DFT results

As measured, CdP2 (P43212) has a band gap of 2.02 eV (single crystal, 293 K). Calculations on beta-CdP2 (P43212) with HSE06 yield a theoretical band gap of 2.14 eV.
With HSE06, we obtain for CsCuZrBr6 (C2, #5) a theoretical band gap of 3.05 eV.
Calculations on KAu3SnSi2Te6 (R3, #146) with G0W0 with spin-orbit coupling yield a theoretical band gap of 1.71 eV.
With HSE06, we obtain for Zn4As2IBr (I-4, #82) (under biaxial strain of +0.8% in the (100) plane) a theoretical band gap of 2.14 eV.
With HSE06, we obtain for NbSn3Se8 (P3m1, #156) a theoretical band gap of 0.00 eV.
With HSE06, we obtain for Ba2Ni7F18 (P-1) a theoretical band gap of 5.98 eV.
In experiments on unstrained HfO2 (monoclinic, P21/c), the band gap is 5.7 eV. Calculations on monoclinic HfO2 (P2_1/c, #14) (under uniaxial strain of +3% in the [001] direction) with HSE12 yield a theoretical band gap of 6.25 eV.
Calculations on Cd3Zn2SSe4 (R3m) with SCAN yield a theoretical band gap of 1.04 eV.
Calculations on Hg4SiO4 (C2/m) with r2SCAN+rVV10 yield a theoretical band gap of 0.00 eV.
With SCAN, we obtain for VFeCoGa (F-43m, #216) (under biaxial strain of -1.6% in the (001) plane) a theoretical band gap of 0.00 eV.
Calculations on BaSr7MnTi7O24 (R3m, #160) with HSE06 yield a theoretical band gap of 3.21 eV.
Calculations on RbKTl2Br4 (P2/m, #10) with HSE06 yield a theoretical band gap of 4.07 eV.
With HSE06, we obtain for Ba3SiO3(PO4)(OH) (C2, #5) a theoretical band gap of 6.85 eV.
With r2SCAN, we obtain for V4MoRh5 (P4/mmm, #123) a theoretical band gap of 0.00 eV.
Calculations on TiTaGaC (P-3m1) (on the lattice of HfTaGaC) with SCAN yield a theoretical band gap of 0.00 eV.
With HSE06, we obtain for TlBO2 (R-3, #148) a theoretical band gap of 4.28 eV.
With HSE06, we obtain for In2GaAlSe4 (C2, #5) a theoretical band gap of 1.83 eV.
Calculations on NaLa2PaS6 (R3) with HSE06 yield a theoretical band gap of 3.33 eV.
Calculations on Ca2Zn2Sb3 (C2/m, #12) with r2SCAN+rVV10 yield a theoretical band gap of 0.22 eV.
With r2SCAN+rVV10, we obtain for Ba4Bi2S (C2/m, #12) a theoretical band gap of 0.51 eV.
Calculations on Mn4FeNi5 (C2/m, #12) with HSE06 yield a theoretical band gap of 0.00 eV.
When As2S3 (monoclinic, P21/c) is measured, the band gap is 2.6 eV. With HSE06, we obtain for anorpiment (As2S3) a theoretical band gap of 2.62 eV.
Calculations on Cr2Se3 (R-3c, #167) with HSE06 yield a theoretical band gap of 0.48 eV.
Calculations on ScTi2Fe3 (P4/mmm, #123) with r2SCAN+rVV10 yield a theoretical band gap of 0.00 eV.